First-principles data

We ran rSCAN on LiAgS (Cmme) and found that its E_form is -0.83 eV/atom.
When a substitutionally disordered alloy of Bi0.25Sb0.75O2 (C2/c) is calculated with HSE, the calculated E_gap is 2.47 eV.
We ran r²SCAN on monoclinic Y3Pd7Ge4 (C2/m) and found that its single-crystal elastic constant C11 is 181 GPa, its single-crystal elastic constant C12 is 97.1 GPa, its single-crystal elastic constant C13 is 96.6 GPa, its single-crystal elastic constant C22 is 178 GPa, its single-crystal elastic constant C23 is 108 GPa and its single-crystal elastic constant C33 is 201 GPa.
We ran r²SCAN with spin–orbit coupling on CoNi (Pmmn) and found that its Co orbital magnetic moment (spin quantization axis along c) is 0.074 Bohr magnetons, its Ni orbital magnetic moment (spin quantization axis along c) is 0.044 Bohr magnetons, its μ_orb of Co (spins ∥ b) is 0.074 Bohr magnetons and its μ_orb of Ni (spins ∥ b) is 0.044 Bohr magnetons.
When Cs2ThF6 (Immm) is calculated with r²SCAN, the m_h* (∥ a) is 3.7 m₀ and the effective hole mass parallel to b is 9.6 m₀.
When orthorhombic Sr2RhIrAl4 (Amm2) is calculated with r²SCAN, the E_form is -0.70 eV/atom.
We ran r²SCAN on monoclinic GdBi2AuO6 (P2/m) (600 K) and found that its median mean free path (MFP) of heat-conducting phonons is 16 nm, its median group speed of heat-conducting phonon modes is 2.1 km/s and its median phonon lifetime (heat-carrying modes) is 6.9 ps.
When orthorhombic CsGdHgSe3 (Cmcm) is calculated with r²SCAN+rVV10 shifted to the HSE06 gap, the calculated absorption edge offset above E_g is 0.10 eV, the direct absorption onset at α = 10 μm⁻¹ is 3.23 eV, the direct contribution to the absorption coefficient at 589 nm is 0.00 per μm and the limiting efficiency of a 0.5-micrometre-thick solar cell based on the direct absorption spectrum is 13.5 %.
When silicon-site thallium in silicon-nitrogen glass (42.9 at.% Si and 57.1 at.% N) (site-to-site average) is calculated with HSE (remark: this method failed its lab check in oxides; a learned potential made the glass), the U_eff (q = -2) is -0.68 eV.
We ran DFT-LDA on the (101) surface of AgCu5Zn4 (P4/mmm) (11.4 Å film) and found that its work function φ is 4.52 eV.
When tetragonal Rb2TlMn2F7 (I4/mmm) is calculated with r²SCAN+U, the unsigned on-site spin magnetic moment (Mn, w/ SOC) is 4.24 Bohr magnetons.
When Ca5Te4Se (Immm) is calculated with r²SCAN+rVV10, the rms atomic displacement of calcium per Cartesian direction at 298 K is 0.107 Å, the rms atomic displacement of tellurium per Cartesian direction at 298 K is 0.097 Å and the rms atomic displacement of selenium per Cartesian direction at 298 K is 0.101 Å.
We ran r²SCAN shifted to the HSE06 gap on BaScF5 (Immm) and found that its direct absorption onset at α = 1 μm⁻¹ is 9.24 eV, its calculated absorption edge offset above E_g is 0.33 eV, its direct absorption onset at α = 10 μm⁻¹ is 9.38 eV, its direct contribution to the absorption coefficient at 589 nm is 0.00 per μm and its limiting efficiency of a 0.5-micrometre-thick solar cell based on the direct absorption spectrum is 0.0 %.
We ran r²SCAN on monoclinic Ni7Sb3 (C2/m) and found that its average Bader volume of Ni is 11.7 Å3 and its average Bader volume of Sb is 17.4 Å3.
When tetragonal ZrGeO4 (I41/a) (600 K) is calculated with r²SCAN, the 50% thermal conductivity accumulation frequency is 102 cm^-1 and the 90% thermal conductivity accumulation frequency is 299 cm^-1.
When tetragonal Pd6AlSe2 (I4mm) is calculated with r²SCAN, the shear modulus G is 31 GPa and the Young's modulus is 86 GPa.
We ran GGA-PBEsol on YScAg4 (Cmmm) and found that its average DOS within approximately ±0.2 eV of the Fermi level is 0.412 states/eV per atom, its polycrystalline shear modulus in the Voigt-Reuss-Hill approximation is 36.66 GPa, its Young's modulus E in the Hill approximation is 97.53 GPa, its ν_VRH is 0.330, its longitudinal acoustic velocity (polycrystalline average) is 4.221 km/s and its polycrystalline transverse sound velocity is 2.125 km/s.
When cubic PtAg7 (Fm-3m) is calculated with revTPSS, the E_form is -0.02 eV/atom.
As measured, YNiC2 (Amm2) has a = 3.572, b = 4.507, c = 6.032 Å (single crystal, 320 K, single-crystal X-ray diffraction, on the paper's own axes). When orthorhombic YNiC2 (Amm2) is calculated with BLYP, the lattice parameter a is 3.682 Å, the b-axis length is 4.550 Å and the length of lattice vector c is 6.100 Å.
In the lab, bulk ZnTe (cubic, F-43m) shows a band gap of 2.26 eV (300 K). When the (10-10) surface of ZnTe (P63mc) (7.4 Å film) is calculated with HSE06@PBE, the calculated minimum direct energy gap is 2.254 eV.
When monoclinic VSi17N24 (Pm) is calculated with r²SCAN, the ρ_calc is 3.24 g cm⁻³, the formation energy with respect to competing phases is 31 meV/atom and the cohesive energy per atom is 5.98 eV/atom.
When a neutral Pd vacancy (next to 1 Al, 2 In and 9 Pd) in Pd8InAl2 (P-1) (33-atom cell) is calculated with GGA-PBEsol, the average DOS within approximately ±0.4 eV of the Fermi level is 0.427 states/eV per atom.
When Ba2RuBiO6 (Fm-3m) is calculated with MACE-MPA-0 (machine-learned potential) (remark: not the ground state; without LO-TO splitting), the highest Γ-point phonon frequency is 631 cm^-1.
We ran MS1 on Zr2Co3NiSi4 (C222) and found that its average DOS within approximately ±0.2 eV of the Fermi level is 0.383 states/eV per atom, its spin polarisation in the vicinity of the Fermi level is 0.68 % and its maximum local spin moment is 0.600 Bohr magnetons.
We ran r²SCAN on trigonal AcZrRuO6 (P312) and found that its energy above the hull (EAH) is 25 meV/atom, its cohesive energy per atom is 6.35 eV/atom, its ρ_calc is 6.43 g cm⁻³ and its formation energy with SOC is -2.728 eV/atom.
We ran r²SCAN+rVV10 on P-4m2 HgCdTe2(100) [zincblende (110)] on P63mc CdSe(10-10) and found that its work per unit area to separate the interface into two free surfaces is 0.259 J/m², its shortest film–substrate distance is 2.77 Å and its interface dipole is -0.397 eV.
We ran r²SCAN+rVV10 on monoclinic BaLaAs2S6 (P21/c) and found that its shear modulus G is 19.3 GPa, its Young's modulus is 48.8 GPa, its Poisson's ratio ν is 0.27, its ρ_calc is 4.17 g cm⁻³, its B is 32.7 GPa and its universal anisotropy index A^U is 0.48.
We ran r²SCAN+rVV10 on Rb12NpO7 (R-3) and found that its electronic density of states at the Fermi level N(E_F) is 0.095 per eV per atom.
When orthorhombic BaFe2O4 (Cmc21) is calculated with r²SCAN+U, the single-crystal elastic constant C44 is 33.1 GPa, the single-crystal elastic constant C55 is 30.3 GPa and the single-crystal elastic constant C66 is 32.5 GPa.
We ran r²SCAN on orthorhombic HfZrCo (Fmmm) and found that its calculated band gap including spin-orbit coupling is 0.00 eV.
When triclinic CsPO2S (P-1) is calculated with r²SCAN+rVV10 shifted to the HSE06 gap, the direct absorption onset at α = 1 μm⁻¹ is 5.89 eV, the calculated absorption edge offset above E_g is 0.33 eV, the direct absorption onset at α = 10 μm⁻¹ is 6.24 eV, the direct contribution to the absorption coefficient at 589 nm is 0.00 per μm and the limiting efficiency of a 0.5-micrometre-thick solar cell based on the direct absorption spectrum is 0.0 %.
We ran DFT-LDA on a (10-10) surface slab of VIrGa (~12 Å thick, indexed on the ordered crystal's axes, outermost Ga replaced by In) and found that its calculated E_gap is 0.00 eV.